DFT results

When monoclinic CdSnO$_{3}$ (cadmium metastannate) (#12) is calculated with MVS, the theoretical E$_{g}$ (direct) is 1.698 eV. In experiments on CdSnO3 (Pnma), the band gap is 3.0 eV (powder).

We ran DFT (PBEsol) on RbLaO2 (R-3m) and found that its theoretical E$_{g}$ (direct) is 3.350 eV.

When monoclinic CuNbO$_{3}$ (#14) is calculated with mBJ, the theoretical E$_{g}$ (direct) is 0.621 eV. In the lab, CuNbO3 (C2/m) shows a smallest direct gap of 2.09 eV (powder, diffuse reflectance).

We ran GW (G0W0@PBE) on orthorhombic B$_{3}$P$_{2}$As (#25) (at 8 GPa) and found that its theoretical E$_{g}$ (direct) is 1.756 eV.

We ran HISS on rhombohedral CdSn$_{3}$Se$_{4}$ (#166) and found that its theoretical E$_{g}$ (direct) is 0.265 eV.

When orthorhombic SrCaPb (#62) (+1.2% shear strain between [010] and [001]) is calculated with hybrid DFT (HSE06), the theoretical E$_{g}$ (direct) is 0.660 eV.

When Sc3GaAl2N6 (P3m1) (on the lattice of In3GaAl2N6) is calculated with hybrid DFT (HSE06), the theoretical E$_{g}$ (direct) is 3.998 eV.

We ran GW (G0W0@r2SCAN) on orthorhombic Ga$_{3}$NP$_{2}$ (#44) and found that its theoretical E$_{g}$ (direct) is 1.299 eV.

When tetragonal Zn$_{2}$GeSiP$_{4}$ (#82) is calculated with hybrid DFT (HSE06), the theoretical E$_{g}$ (direct) is 2.094 eV.

When tetragonal Au$_{2}$CdSiSe$_{4}$ (#121) is calculated with HSEsol, the theoretical E$_{g}$ (direct) is 0.394 eV and the hole effective mass (harmonic mean over directions) is 0.127 m_e.

We ran DFT (PBEsol) on monoclinic Cs$_{2}$TiF$_{2}$Br$_{4}$ (#12) and found that its theoretical E$_{g}$ (direct) is 1.587 eV.

We ran r2SCANh on rhombohedral In$_{3}$Al$_{2}$As$_{5}$ (#160) (at 3 GPa) and found that its theoretical E$_{g}$ (direct) is 1.425 eV.

When orthorhombic BaSi$_{6}$N$_{8}$O (#44) (-1.2% biaxial strain in the (001) plane) is calculated with SCAN+rVV10, the theoretical E$_{g}$ (direct) is 4.918 eV.

We ran DFT (r2SCAN) on orthorhombic Sr$_{2}$CdO$_{3}$(100) surface (#71) (10.6 Å film) and found that its theoretical E$_{g}$ (direct) is 1.068 eV.

When Mg3Zn3S2Se4 (Cm) is calculated with hybrid DFT (HSE06), the theoretical E$_{g}$ (direct) is 3.012 eV.

When orthorhombic CuAlSSe (#24) is calculated with DFT-LDA, the theoretical E$_{g}$ (direct) is 1.510 eV.